We ran DFT-r2SCAN on rhombohedral Zn$_{15}$Pd$_2$Mg$_2$ in R$\bar{3}$m, #166 and found that its energy above hull is 69 meV/atom, its cohesive energy is 1.93 eV/atom, its states at Fermi level is 0.22 per eV per atom, its unenhanced Sommerfeld coefficient is 9.7 mJ/(mol K²) and its density is 7.19 g/cm³.

We ran PBEsol+DMFT on hexagonal Ag$_3$Ru in P$\bar{6}$m2, #187 and found that its electronic heat capacity coefficient γ is 14.116 mJ/(mol K²).

We ran DFT-r2SCAN on tetragonal InZn$_2$Rh$_4$Zr in P4/mmm, #123 and found that its energy above hull is 0.0 meV/atom, its cohesive energy is 4.80 eV/atom, its states at Fermi level is 0.20 per eV per atom, its unenhanced Sommerfeld coefficient is 3.84 mJ/(mol K²) and its density is 10.3 g/cm³.

When TiFe2Al in P4/mmm is calculated with PBEsol+DMFT, the electronic heat capacity coefficient γ is 18.540 mJ/(mol K²).

We ran r2SCAN+rVV10 on tetragonal BiLaCa in I4/mmm, #139 and found that its energy above hull is 27 meV/atom, its cohesive energy is 3.90 eV/atom, its states at Fermi level is 0.63 per eV per atom, its unenhanced Sommerfeld coefficient is 4.50 mJ/(mol K²), its density is 6.56 g/cm³ and its formation energy with spin-orbit coupling is -0.884 eV/atom.

When TiMoReS6 in Cm is calculated with PBEsol+DMFT, the electronic heat capacity coefficient γ is 4.464 mJ/(mol K²).

When cubic ZnNb$_3$ in Pm$\bar{3}$m, #221 is calculated with DFT-r2SCAN, the energy above hull is 104 meV/atom, the cohesive energy is 5.18 eV/atom, the states at Fermi level is 1.34 per eV per atom, the unenhanced Sommerfeld coefficient is 12.60 mJ/(mol K²) and the density is 8.41 g/cm³.

We ran DFT-r2SCAN on tetragonal Zn$_3$LaCa$_2$ in P4/mmm, #123 and found that its energy above hull is 34 meV/atom, its cohesive energy is 2.35 eV/atom, its states at Fermi level is 0.74 per eV per atom, its unenhanced Sommerfeld coefficient is 10.50 mJ/(mol K²) and its density is 4.57 g/cm³.

We ran DFT-r2SCAN on tetragonal RhZrHf$_2$ in P4/mmm, #123 and found that its energy above hull is 30 meV/atom, its cohesive energy is 6.42 eV/atom, its states at Fermi level is 0.86 per eV per atom, its unenhanced Sommerfeld coefficient is 8.08 mJ/(mol K²), its density is 11.58 g/cm³ and its formation energy with spin-orbit coupling is -0.462 eV/atom.

We ran DFT-r2SCAN on La6Pd2N in P21/c and found that its energy above hull is 17 meV/atom, its cohesive energy is 4.79 eV/atom, its states at Fermi level is 0.90 per eV per atom, its unenhanced Sommerfeld coefficient is 19.08 mJ/(mol K²) and its density is 6.81 g/cm³.

We ran DFT-r2SCAN on tetragonal Ir$_2$Rh$_4$Sc$_2$C in I4/mmm, #139 and found that its energy above hull is 0.0 meV/atom, its cohesive energy is 6.43 eV/atom, its states at Fermi level is 0.48 per eV per atom, its unenhanced Sommerfeld coefficient is 10.17 mJ/(mol K²), its density is 11.86 g/cm³ and its formation energy with spin-orbit coupling is -0.682 eV/atom.

We ran DFT-r2SCAN on monoclinic Ag$_2$CsP$_6$O$_{18}$ in C2/m, #12 and found that its energy above hull is 0.0 meV/atom, its cohesive energy is 4.82 eV/atom, its states at Fermi level is 0.06 per eV per atom, its unenhanced Sommerfeld coefficient is 4.0 mJ/(mol K²) and its density is 3.40 g/cm³.

In experiments on GaAs (F-43m), the Grüneisen parameter is 0.75 (high-temperature value, thermal expansion) and the heat capacity is 46.2 J/(mol K) (298.15 K, evaluated compilation). In experiments on GaAs (cubic, F-43m), the linear thermal expansion coefficient is 5.9 10⁻⁶/K. In experiments on GaAs (zincblende, F-43m), the linear thermal expansion coefficient is 5.9 10⁻⁶/K (300 K). When wurtzite GaAs is calculated with DFT-PBEsol, the lowest optical phonon at the zone centre (negative if imaginary) is 57.02 cm⁻¹, the mean linear thermal expansion coefficient at 300 K is 5.904 10⁻⁶/K, the thermal expansion coefficient across the c axis at 300 K is 5.683 10⁻⁶/K, the thermal expansion coefficient along the c axis at 300 K is 6.345 10⁻⁶/K, the mean Grüneisen parameter at 300 K is 0.719 and the heat capacity at constant pressure at 300 K is 46.68 J/(mol K).

When NbVCo2Sb2 in P-4m2 is calculated with PBEsol+DMFT, the electronic heat capacity coefficient γ is 98.70 mJ/(mol K²).

We ran PBEsol+DMFT on tetragonal Ga$_2$Ru in I4/mmm, #139 and found that its electronic heat capacity coefficient γ is 1.518 mJ/(mol K²).

We ran DFT-r2SCAN on rhombohedral ZnMg$_8$Ba$_3$ in R3m, #160 and found that its energy above hull is 128 meV/atom, its cohesive energy is 1.75 eV/atom, its states at Fermi level is 0.76 per eV per atom, its unenhanced Sommerfeld coefficient is 21.4 mJ/(mol K²) and its density is 2.97 g/cm³.

We ran DFT-r2SCAN on orthorhombic AlYSr$_2$S$_5$ in Cmc2$_1$, #36 and found that its vibrational entropy (50 K) is 26.1 J/(mol K), its vibrational entropy (100 K) is 86.4 J/(mol K), its vibrational entropy (200 K) is 195.3 J/(mol K), its vibrational entropy (298 K) is 272.7 J/(mol K), its vibrational entropy (600 K) is 422.1 J/(mol K) and its vibrational entropy (1000 K) is 534.6 J/(mol K).

When Cs3Ag2CdBr9 in P-3m1 is calculated with r2SCAN+rVV10, the energy above hull is 22 meV/atom, the cohesive energy is 2.77 eV/atom, the states at Fermi level is 0.22 per eV per atom, the unenhanced Sommerfeld coefficient is 8.0 mJ/(mol K²) and the density is 5.05 g/cm³.

When hexagonal PdTbSb in P6$_3$/mmc, #194 is calculated with DFT-r2SCAN (remark: 4f levels left out), the energy above hull is 118 meV/atom, the states at Fermi level is 0.30 per eV per atom, the unenhanced Sommerfeld coefficient is 2.10 mJ/(mol K²), the density is 9.37 g/cm³ and the formation energy with spin-orbit coupling is -1.140 eV/atom.

When cubic Cr$_4$AlNiS$_8$ in F$\bar{4}$3m, #216 is calculated with DFT-r2SCAN, the isochoric heat capacity (50 K) is 39 J/(mol K), the isochoric heat capacity (100 K) is 136 J/(mol K), the isochoric heat capacity (200 K) is 258 J/(mol K), the isochoric heat capacity (298 K) is 302 J/(mol K), the isochoric heat capacity (600 K) is 336 J/(mol K) and the isochoric heat capacity (1000 K) is 344 J/(mol K).

In the lab, PbCl2 (C23, Pnma) at ambient pressure shows a standard entropy of 136.4 J/(mol K) (298 K). In the lab, PbCl2 (Pnma) at ambient pressure shows a linear thermal expansion coefficient of 31 10⁻⁶/K (293 to 393 K) and a heat capacity of 75.67 J/(mol K) (273 K). We ran DFT-PBEsol on cotunnite (PbCl$_2$) in Pnma, #62 (P = 4 GPa) and found that its lowest optical phonon at the zone centre (negative if imaginary) is 29.30 cm⁻¹, its mean linear thermal expansion coefficient at 300 K is 17.22 10⁻⁶/K, its mean Grüneisen parameter at 300 K is 1.640, its heat capacity at constant pressure at 300 K is 73.74 J/(mol K) and its entropy at 298.15 K is 123.03 J/(mol K).

We ran DFT-r2SCAN on TiW3 in P4/mmm and found that its energy above hull is 59 meV/atom, its cohesive energy is 7.17 eV/atom, its states at Fermi level is 0.85 per eV per atom, its unenhanced Sommerfeld coefficient is 8.00 mJ/(mol K²), its density is 15.77 g/cm³ and its formation energy with spin-orbit coupling is -0.011 eV/atom.

We ran DFT-r2SCAN on TaMn2Pd9 in P4/mmm and found that its energy above hull is 16 meV/atom, its cohesive energy is 4.71 eV/atom, its states at Fermi level is 0.51 per eV per atom, its unenhanced Sommerfeld coefficient is 14.4 mJ/(mol K²), its density is 11.52 g/cm³ and its formation energy with spin-orbit coupling is -0.428 eV/atom.

We ran DFT-r2SCAN on trigonal Zr$_4$Ge$_2$CN in P$\bar{3}$m1, #164 and found that its energy above hull is 115 meV/atom, its cohesive energy is 6.45 eV/atom, its states at Fermi level is 0.39 per eV per atom, its unenhanced Sommerfeld coefficient is 7.28 mJ/(mol K²) and its density is 6.87 g/cm³.